Simulation summary

crystal; space group; functional; remark; B/G; P-wave velocity V_P [km s⁻¹]; shear sound velocity [km s⁻¹]; Debye velocity [km s⁻¹]; Debye temp. [K]; κ_L,min [W/m·K]; experimental value
BaO5PdPr2; P4/mbm; r²SCAN; -; 2.26; 5.34; 2.82; 3.15; 377; 0.99; -
Co4MoTi5; P4/mmm; r²SCAN; metallic, and in good metals electrons carry most of the heat; 2.40; 6.06; 3.14; 3.51; 435; 1.2; -
Sr4MnSnO8; P4/mmm; r2SCAN+U; -; 1.69; 6.49; 3.73; 4.15; 514; 1.3; -
Cu2Ga3Mg2; C2/m; r²SCAN; metallic, and in good metals electrons carry most of the heat; 2.06; 4.89; 2.66; 2.96; 350; 0.89; -
Sr2BN2Cl; Pnma; r²SCAN; -; 2.87; 4.91; 2.40; 2.69; 296; 0.73; -
In3O4P; P6_3; r²SCAN; -; 1.15; 2.83; 1.80; 1.98; 224; 0.52; -
MgFeB4; Cmmm; r²SCAN; metallic, and in good metals electrons carry most of the heat; 1.22; 10.4; 6.47; 7.13; 1041; 3.1; -
AgBaO6Se2; C2/c; r²SCAN; -; 2.62; 3.51; 1.76; 1.98; 226; 0.58; -
Zr2Ni6Zn; C2/m; r²SCAN; metallic, and in good metals electrons carry most of the heat; 2.44; 5.76; 2.97; 3.32; 421; 1.2; -
HfMn5Nb4; P4/mmm; r²SCAN; metallic, and in good metals electrons carry most of the heat; 2.15; 6.11; 3.27; 3.65; 447; 1.2; -
O7P2W; P2_1; r2SCAN+U; -; 1.97; 5.19; 2.85; 3.18; 394; 1.1; -
MnPdPt2; P4/mmm; r²SCAN; metallic, and in good metals electrons carry most of the heat; 2.51; 4.48; 2.28; 2.56; 310; 0.83; -
AlCoTiV; F-43m; r²SCAN; -; 1.48; 7.20; 4.29; 4.75; 593; 1.5; -
BaN2Ti; P4/nmm; r²SCAN; -; 2.24; 5.64; 2.98; 3.33; 394; 1.0; -
Au2BiCa2; Cmmm; r2SCAN+rVV10; metallic, and in good metals electrons carry most of the heat; 2.44; 3.11; 1.60; 1.79; 183; 0.41; -
C4Mg3O12Sr; R32; r²SCAN; -; 2.46; 7.13; 3.66; 4.10; 558; 1.7; -
N6PZr3; Cmc2_1; r²SCAN; metallic, and in good metals electrons carry most of the heat; 2.17; 7.78; 4.16; 4.64; 611; 1.7; -
Au3LaSr; Cmcm; r²SCAN; metallic, and in good metals electrons carry most of the heat; 3.09; 2.94; 1.40; 1.57; 156; 0.36; -
Bi2CaO6Zr; R3; r²SCAN; -; 3.16; 3.68; 1.73; 1.95; 235; 0.65; -
Al5HfIr; P4/mmm; r²SCAN; metallic, and in good metals electrons carry most of the heat; 1.70; 5.70; 3.27; 3.64; 423; 1.0; -
ordered Cs1.5Na0.5WO4; P-3m1; r²SCAN; -; 2.24; 2.85; 1.51; 1.68; 183; 0.43; -
CrO6ScTe; P-31c; r2SCAN+U; -; 1.85; 7.63; 4.28; 4.76; 634; 1.8; -
AlPtSc2; P4/mmm; r²SCAN; metallic, and in good metals electrons carry most of the heat; 2.13; 5.02; 2.70; 3.01; 339; 0.83; -
AlHSnSr; P3m1; r²SCAN; -; 1.30; 4.56; 2.81; 3.10; 327; 0.71; -
Mg3ZrCu4; R-3m; r²SCAN; metallic, and in good metals electrons carry most of the heat; 2.15; 5.08; 2.72; 3.04; 361; 0.93; -
HoCoIn5; P4/mmm; r²SCAN; metallic, and in good metals electrons carry most of the heat; 1.93; 3.90; 2.16; 2.41; 257; 0.59; -
Y6TeSe5; C2/m; r2SCAN+rVV10; metallic, and in good metals electrons carry most of the heat; 2.31; 4.62; 2.42; 2.71; 277; 0.62; -
B-type yttrium sesquioxide; -; r²SCAN; -; 2.22; 6.73; 3.57; 3.99; 496; 1.3; "Y2O3 (Ia-3): longitudinal speed of sound 6.876 km/s (polycrystal, 99.99% dense, ultrasonic pulse-echo), Debye temperature 460 K (approximate); Y2O3 (cubic, Ia-3): transverse speed of sound 3.609 km/s (polycrystal, 298 K, resonance)"
B12LaY; P4/mmm; r²SCAN; metallic, and in good metals electrons carry most of the heat; 1.60; 8.82; 5.15; 5.71; 789; 2.3; -
Mg14MnBi; P-6m2; r²SCAN; metallic, and in good metals electrons carry most of the heat; 2.06; 4.93; 2.68; 2.99; 315; 0.72; -
Ba3CoMn2O9; C2/m; r2SCAN+U; -; 1.79; 5.80; 3.28; 3.65; 464; 1.3; -
SbScSr; I4/mmm; r2SCAN+rVV10; metallic, and in good metals electrons carry most of the heat; 1.59; 4.36; 2.55; 2.82; 270; 0.54; -